[DFT (r2SCAN)] rock-salt BaO: shear modulus of elasticity = 37.3 GPa, modulus of elasticity = 96.1 GPa, Poisson's coefficient ν = 0.29, density = 5.98 g cm⁻³, inverse volume compressibility = 75.9 GPa, A_U = 0.04; vs lab value: shear modulus 36.7 GPa (rock salt, 280 K, adiabatic, Hill average of single-crystal constants, ultrasonic pulse), Poisson's ratio 0.297 (isotropic average of measured elastic constants), density 5.992 g/cm³, bulk modulus 72 GPa (powder)